| crystal | symmetry | experimental value | theory | result |
|---|---|---|---|---|
| skutterudite SrPt$_4$Ge$_{12}$ | - | Sommerfeld coefficient = 41 mJ/(mol K²) (filled skutterudite, specific heat) | r²SCAN | superconducting gap Δ 1.3 meV; relative spread of the superconducting gap 18 %; London penetration length 80 nm; coherence length 32 nm; renormalized Sommerfeld coefficient γ$_0$(1 + λ$_{ep}$) 42 mJ/(K² mol of formula units); Fermi-level density of states g(E$_F$) summed over spin 0.51 per eV per atom |
| ScPdSi | Pnma | Sommerfeld coefficient = 4.89 mJ/(mol K²) (from 1.9 to 6 K, from the heat capacity, on a polycrystal) | r²SCAN | superconducting gap Δ 0.40 meV; relative spread of the superconducting gap 55 %; London penetration length 80 nm; coherence length 120 nm; renormalized Sommerfeld coefficient γ$_0$(1 + λ$_{ep}$) 5.6 mJ/(K² mol of formula units); Fermi-level density of states g(E$_F$) summed over spin 0.49 per eV per atom |
| LaIn$_3$ | Pm$\bar{3}$m | Sommerfeld coefficient = 6.28 mJ/(mol K²) | r²SCAN | superconducting gap Δ 0.21 meV; relative spread of the superconducting gap 30 %; London penetration length 42 nm; coherence length 510 nm; renormalized Sommerfeld coefficient γ$_0$(1 + λ$_{ep}$) 8.7 mJ/(K² mol of formula units); Fermi-level density of states g(E$_F$) summed over spin 0.58 per eV per atom |
| β-molybdenum diboride | - | MoB2 (phase not stated): Sommerfeld coefficient = 3.39 mJ/(mol K²) | r²SCAN | superconducting gap Δ 0.098 meV; London penetration length 37 nm; coherence length 1000 nm; renormalized Sommerfeld coefficient γ$_0$(1 + λ$_{ep}$) 3.0 mJ/(K² mol of formula units); Fermi-level density of states g(E$_F$) summed over spin 0.30 per eV per atom; unscreened plasma energy ħω_pl 6.3 eV |
| ZrNiAl-type ScRuSi | - | ScRuSi (Pnma): Sommerfeld coefficient = 12.09 mJ/(mol K²) (from 1.8 to 6 K, from the heat capacity, on a polycrystal) | r²SCAN | superconducting gap Δ 0.021 meV; London penetration length 94 nm; coherence length 3200 nm; renormalized Sommerfeld coefficient γ$_0$(1 + λ$_{ep}$) 1.8 mJ/(K² mol of formula units); Fermi-level density of states g(E$_F$) summed over spin 0.19 per eV per atom; unscreened plasma energy ħω_pl 2.4 eV |
| cubic tantalum carbide | - | Sommerfeld coefficient = 3.1 mJ/(mol K²) (from the normal state's heat capacity, on a pressed powder) | PBEsol + SOC | superconducting gap Δ 1.2 meV; relative spread of the superconducting gap 25 %; London penetration length 32 nm; coherence length 91 nm; renormalized Sommerfeld coefficient γ$_0$(1 + λ$_{ep}$) 2.6 mJ/(K² mol of formula units); Fermi-level density of states g(E$_F$) summed over spin 0.31 per eV per atom |
| hafnium | P6$_3$/mmc | Hf (hex, P63/mmc): Sommerfeld coefficient = 2.16 mJ/(mol K²) | r²SCAN | superconducting gap Δ 0.65 meV; relative spread of the superconducting gap 30 %; London penetration length 60 nm; coherence length 74 nm; renormalized Sommerfeld coefficient γ$_0$(1 + λ$_{ep}$) 4.3 mJ/(K² mol of formula units); Fermi-level density of states g(E$_F$) summed over spin 1.01 per eV per atom |
| SrSnP | P4/nmm | Sommerfeld coefficient = 2.769 mJ/(mol K²) (by heat capacity, on a single crystal) | PBEsol + SOC | superconducting gap Δ 0.065 meV; London penetration length 59 nm; coherence length 1800 nm; renormalized Sommerfeld coefficient γ$_0$(1 + λ$_{ep}$) 2.8 mJ/(K² mol of formula units); Fermi-level density of states g(E$_F$) summed over spin 0.27 per eV per atom; unscreened plasma energy ħω_pl 4.1 eV |